Computed values

compound, symmetry, system, method, remark, ΔH_f [eV per atom], experimental value
MoCa2SrO6, P-1, -, DFT (r2SCAN), -, -2.9, -
Ba4OBr3Cl3, P6_3mc, -, r2SCAN+rVV10, -, -2.9, -
Al2InAu2, P-3m1, -, DFT (r2SCAN), -, -0.3, -
γ-cuprous chloride, -, -, PET-OMAD-S (machine-learned potential), -, -0.4, "formation enthalpy = -134.7 kJ/mol (zincblende, 298 K)"
Cd2Li, I4/mmm, -, DFT (r2SCAN), -, -0.2, -
WSc3C4, Immm, -, DFT (r2SCAN), -, -0.5, -
HfMoTi2N4, I-4m2, -, PET-MAD-S 1.6 (machine-learned potential), -, -1.5, -
NiCo5Fe6, Cmmm, -, DFT (r2SCAN), -, -0.2, -
dibarium nitride, R-3m, -, r2SCAN+rVV10, -, -0.6, -
κ-AlCo3C, Pm-3m, no spin, DFT (r2SCAN), -, -0.1, -
Sr(OH)Cl, P63mc, -, DFT (r2SCAN), -, -2.4, -
MnCd2O3, P31m, -, r2SCAN+U, -, -1.5, -
beta-cobalt monoaluminide, -, -, DFT (PBE), -, -0.6, "formation enthalpy = -108 kJ/mol (by calorimetry, though another measurement gave -0.694 eV)"
strontium dihydroxide, P-3m1, -, r2SCAN+rVV10, -, -2.0, "Sr(OH)2 (Pnma): formation enthalpy = -959.4 kJ/mol, or -1.989 eV/atom (298 K)"
lanthanum copper oxyselenide, P4/nmm, -, DFT (PBE), -, -2.0, -
Lu2VAsO8, I-4m2, -, DFT (PBEsol), -, -2.7, -
AuLaGe, P-6m2, no spin, DFT (r2SCAN), -, -0.9, -
antiperovskite InLa3N, -, -, PET-MAD-S 1.6 (machine-learned potential), -, -1.1, -
Tl3SbS3, R3m, -, HSEsol, -, -0.3, -
FeAgBa2O4, P4/mmm, -, DFT (r2SCAN), -, -2.1, -
Ni3ZnK2Se4, C2, -, r2SCAN+rVV10, -, -0.7, -
ZrTlS2, P6_3/mmc, -, DFT (r2SCAN), -, -1.4, -
Zn3SSe2, R3, -, DFT (PBE), doubtful: it includes the strain energy of another functional's geometry, -0.7, -
anti-Ruddlesden-Popper Na4OI2, -, -, DFT (PBE), -, -1.3, -